compound  space group  functional  remark  result  measured
SrGaSn  P63/mmc  r2SCAN + SOC  The undoped crystal's own electrons and holes change the coefficient by 10 μV/K or more up to 10²¹ per cm³ at 300 K, up to 10²¹ at 600 K and up to 10²¹ at 900 K, and the second set's often at heavier doping and lower temperature too. Those values, of which some even have their sign reversed, hang on the overlap, and on giving electrons and holes the same relaxation time. r2SCAN can close a real gap. HSE06 gives these bands no gap  σ/τ (undoped, 300 K) 76 ×10¹⁸ per Ω m s; σ/τ (undoped, 600 K) 77 ×10¹⁸ per Ω m s; σ/τ (undoped, 900 K) 78 ×10¹⁸ per Ω m s  -
K3Zn2F7  I4/mmm  optB88-vdW  -  volume per atom 14.8 Å³/atom  volume = 14.60 Å³/atom (diffraction)
LaMn3Ti4O12  Im-3, no. 204  HSE06  -  size of the largest magnetic moment inside any manganese atomic sphere 4.19 μB; size of the largest magnetic moment inside any titanium atomic sphere 0.15 μB  -
CsTlSe4  Cm, no. 8  r2SCAN shifted to the HSE06 gap + SOC  -  calculated optical absorption onset relative to E_g 0.03 eV; direct optical absorption onset E_onset at 10 μm⁻¹ 0.43 eV; maximum theoretical PV efficiency for a 0.5-micrometer-thick absorber (direct absorption only) 4.6 %  -